Computed values

Crystal; Space group; Case; Functional; Remark; Result; lab value
tetragonal Hf3Ge2; P4/mbm; dilute Sn impurity; r2SCAN; -; "heat of solution of Sn on Ge's site 0.16 eV; heat of solution of Sn on Ge's site at saturation 0.67 eV; change of volume by one atom of Sn on Ge's site 8.4 Å³; binding energy of Sn on Ge's site with a vacancy 0.16 eV"; -
YPO4·2H2O; C2/c; -; r²SCAN+rVV10; -; "electrons per atom (filled shells, Y 4d) 1.1; band centre from the valence band top (filled shells, Y 4d) -3.01 eV; electrons per atom (filled shells, H 1s) 0.4; band centre from the valence band top (filled shells, H 1s) -6.45 eV; electrons per atom (filled shells, P 3p) 1.0; band centre from the valence band top (filled shells, P 3p) -4.52 eV"; -
Fe2B (101)/HfH2 (112); -; -; r²SCAN+rVV10; -; "work of separation 3.44 J/m²; shortest distance across 1.74 Å; contact potential 0.82 eV"; -
tetragonal CrRh5Cu2; I4/mmm; -; r2SCAN; -; "interband ε2 (3 eV) 17; interband ε2 (5 eV) 5.0"; -
Mg2BeCl6; C2/c; -; r²SCAN+rVV10; -; "electron mass (at 9° from c) 0.47 m_e; electron mass (across that direction) 0.45 m_e"; -
hexagonal BaSr7; P-6m2; -; r2SCAN; -; volume 58.1 Å³ per atom; -
alpha-Ti; P6_3/mmc; -; SCAN; -; "isotropic shear modulus 53.7 GPa; isotropic Young's modulus 140 GPa; isotropic Poisson's ratio 0.303; elastic constant C11 195 GPa; elastic constant C12 83.5 GPa; elastic constant C13 78.6 GPa"; shear modulus 44 GPa, Young's modulus 110 GPa (hcp), Poisson's ratio 0.321 (hcp), C11 160 GPa (experimental value quoted from Landolt-Börnstein), C12 92 GPa (α, hexagonal close-packed, single crystal, 298 K, adiabatic), C13 69 GPa (hcp)
tetragonal Ba(OH)Br·2H2O; P4/nmm; -; r²SCAN+rVV10; -; "rms displacement at 298 K (Br, c) 0.134 Å; rms displacement at 298 K (Br, perpendicular to c) 0.124 Å"; -
Y2NiAs2; P63/mmc; (11-20) surface, 4.0 Å film; PBEsol; -; surface electron affinity 3.69 eV; -
AlPS4; I-4; -; r2SCAN; signs depend on the cell's orientation; "piezoelectric strain coefficient (d14) -0.3 pC/N; piezoelectric strain coefficient (d15) 0.0 pC/N; piezoelectric strain coefficient (d31) -3.0 pC/N; piezoelectric strain coefficient (d36) -10.7 pC/N"; -
Ag(111) on CaWO4(001) (scheelite structure); -; -; r²SCAN+rVV10; -; spacing 2.52 Å; -
tetragonal CaIn5Pb2 (113) surface; P4/mmm; -; r2SCAN; -; surface energy 0.41 J/m²; -
hexagonal La2O3; -; N_i migration, +3 charge state; HSE06; this method missed its lab check; migration barrier (within the (0 0 1) plane) 0.42 eV; -
rhombohedral WPt5 (10-10) surface; R32; 4.2 Å slab; PBEsol; -; density of states within about 0.2 eV of the Fermi level 0.871 states/eV per atom; -
triclinic Ge4SeS3 (-112) surface; P-1; top layer 2 S, then Se, from the bulk band edges; HSE06; -; surface electron affinity 3.92 eV; -
rhombohedral AcAgS2; R-3m; -; r²SCAN+rVV10; -; "density 4.93 g/cm³; energy above competing phases 201 meV/atom; cohesive energy 4.78 eV/atom"; -
monoclinic Hf6Ni2S; C2/m; -; r2SCAN; -; states at the Fermi level 0.75 per eV per atom; -
triclinic In4Ga2P3Sb3; P1; neutral Ga vacancy (next to 3 P and 1 Sb), 36-site supercell, all Δμ = 0 relative to the elemental phases; PBEsol; -; defect formation energy 1.64 eV; -
tetragonal SnGe2Si; I-42d; at 300 kelvin; r2SCAN; -; "cubic forces at classical thermal displacements percent of harmonic 15; four phonon percent of heat carrying phonons scattering 9; tunnelling percent of conductivity 1"; -
triclinic C21H21NO; P1; -; r²SCAN+rVV10; -; "mean Bader basin volume (C) 10.4 Å³; mean Bader basin volume (H) 6.5 Å³; mean Bader basin volume (O) 17.7 Å³; mean Bader basin volume (N) 10.1 Å³"; -
a-As0.11Sb0.17Se0.61S0.11; -; -; r²SCAN+rVV10; a learned potential made the glass; density 4.53 g/cm³; -
rhombohedral Ag2F3; R-3c; -; HSE06; -; computed band gap 0.00 eV; -
tetragonal Y2Ru3PtSi4; P-4m2; -; r2SCAN; -; "interband ε2 (3 eV) 9.2; interband ε2 (5 eV) 8.5"; -
Sc3MnGa3Ge2; P-62m; neutral Ga vacancy, Ga-rich; r2SCAN; ends as Mn on Ga's site beside a vacancy of Mn; defect formation energy 0.88 eV; -
C15H18N2O; P1; -; HSE06; -; computed band gap 4.59 eV; -
I41/amd TiO2(112) on P-31m BaSb2O6(10-12), fit 2; -; -; r²SCAN+rVV10 with HSE06 band edges; -; "valence offset (film less substrate) 0.829 eV; conduction offset (film less substrate) -0.443 eV"; -
tetragonal NiIrZn; I4mm; -; r2SCAN; -; "field gradient Vzz (Ni) -0.59 ×10²¹ V/m²; field gradient's asymmetry (Ni) 0.00; quadrupole coupling size (Ni) 2.30 MHz; highest NQR line (Ni) 1.15 MHz; field gradient Vzz (Zn) -2.67 ×10²¹ V/m²; field gradient's asymmetry (Zn) 0.00"; -
orthorhombic Y3PS6; Cmc2_1; -; r2SCAN; -; "energy above hull 108 meV/atom; cohesive energy 5.12 eV/atom; density 3.42 g/cm³"; -
monoclinic Sr2LaPaAs4; P2/m; -; r²SCAN+rVV10 shifted to the HSE06 gap; -; "refractive index at 589 nm (at 39° from a) 3.25; refractive index at 589 nm (at 19° from c) 3.36; refractive index at 589 nm (along b) 3.77"; -
Na2Ta4O11; R-3c; Na on Ta's site, site 6b at 0 0 0, in the growth that favours it most; r²SCAN with HSE06 band edges; further charges may be stable; formation energy with Fermi level in mid gap 3.32 eV; -
CaLaCrTaO6; Pc; -; r²SCAN+U and HSE06; -; highest polar longitudinal frequency 762 cm-1; -
orthorhombic Th2Zn2In; Cmmm; -; r2SCAN; -; "plasma frequency 2.79 eV; rms Fermi velocity 3.25 ×10⁵ m/s; resistivity times mean free path 22.8 ×10⁻¹⁶ Ω m²; lowest plasma frequency 2.61 eV; highest plasma frequency 3.09 eV; resistivity times mean free path along best axis 17.7 ×10⁻¹⁶ Ω m²"; -